cubic antiperovskite Ca3GeO, under 1 GPa pressure
functional: WC
calculated energy gap: 0.00 eV
experimental value: Ca3GeO (Imma) at ambient pressure: band gap 0.8 eV (powder, diffuse reflectance)